First-principles data

With HSE06 hybrid DFT, we obtain for Ba(BF4)F [Pmn21] an electronic permittivity of 2.10, a refractive index of 1.45, a birefringence of 0.015, a reflectance below the gap of 0.033 and an electronic polarisability of 6.07 Å³ per formula unit.
Calculations on La6CoRu2Au [R3] with r2SCAN meta-GGA yield a plasma frequency of 2.23 eV, a rms Fermi velocity of 3.25 ×10⁵ m/s, a resistivity times mean free path of 34.2 ×10⁻¹⁶ Ω m², a lowest plasma frequency of 2.08 eV, a highest plasma frequency of 2.50 eV and a resistivity times mean free path along best axis of 27.1 ×10⁻¹⁶ Ω m².
With r2SCAN meta-GGA, we obtain for CaNi3PdB [P6/mmm] a states at the Fermi level per eV per atom of its element (Ca 3d) of 0.14, a states at the Fermi level per eV per atom of its element (Ni 3d) of 0.43, a states at the Fermi level per eV per atom of its element (Pd 4d) of 0.31 and a states at the Fermi level per eV per atom of its element (B 2p) of 0.20.
With r2SCAN meta-GGA, we obtain for the (1 0 1) facet of SrN2 [I4/mmm] (half a plane of Sr termination above N) an outer atoms move out from slab middle (Sr) of -0.28 Å.
Calculations on BaMgPd [P4/nmm] with r2SCAN meta-GGA yield an electrons per atom (filled shells, Ba 5p) of 6.0, a band centre from the Fermi level (filled shells, Ba 5p) of -14.23 eV, an electrons per atom (filled shells, Pd 4d) of 9.7 and a band centre from the Fermi level (filled shells, Pd 4d) of -2.98 eV.
With r2SCAN+rVV10, we obtain for C2H14N6O6P2Zn [Fdd2] an electron mass (along b) of 0.91 m_e, an electron mass (along c) of 0.94 m_e and an electron mass (along a) of 2.6 m_e.
When LaZnAsO (tetragonal ZrCuSiAs-type, P4/nmm) is measured, the band gap is 1.5 eV (quoted from earlier work). Calculations on LaZnAsO [P63mc] with HSE06 hybrid DFT yield a calculated least direct gap of 1.82 eV and a calculated band gap with spin-orbit coupling of 1.73 eV.
Calculations on NiPdSe3 [P21/m] with r2SCAN meta-GGA yield a permittivity at 633 nm (ε1) of 1.7 and a permittivity at 633 nm (ε2) of 19.
Calculations on C10H12N2NiO6S2 [P-1] with r2SCAN+rVV10 yield an other spins edge below the valence band top of 0.15 eV and an other spins edge above the conduction band bottom of 0.02 eV.
With r2SCAN+rVV10, we obtain for a SrMg2Sb2(0001) [P-3m1]/Bi2Se3(0001) [R-3m] junction a work of separation of 0.419 J/m², a shortest distance across of 2.84 Å and an interface dipole of -0.503 eV.
With r2SCAN meta-GGA, we obtain for MgIn6Ga [P4/mmm] a volume of 24 Å³ per atom.
Calculations on MgRh2Al [P4/mmm] with r2SCAN meta-GGA yield a calculated band gap of 0.0 eV.